scheelite-type VScO₄, -1% equibiaxial strain in (110); r2SCAN; volume: 10.3 Å³/atom; vs experiment: unstrained VScO4 (I41/amd): volume = 11.72 Å³/atom (diffraction)
Co₂TeO₃F₂ (Pnma); r²SCAN+U; energy above hull: 0.0 meV/atom; density: 5.47 g/cm³; formation energy with spin-orbit coupling: -1.683 eV/atom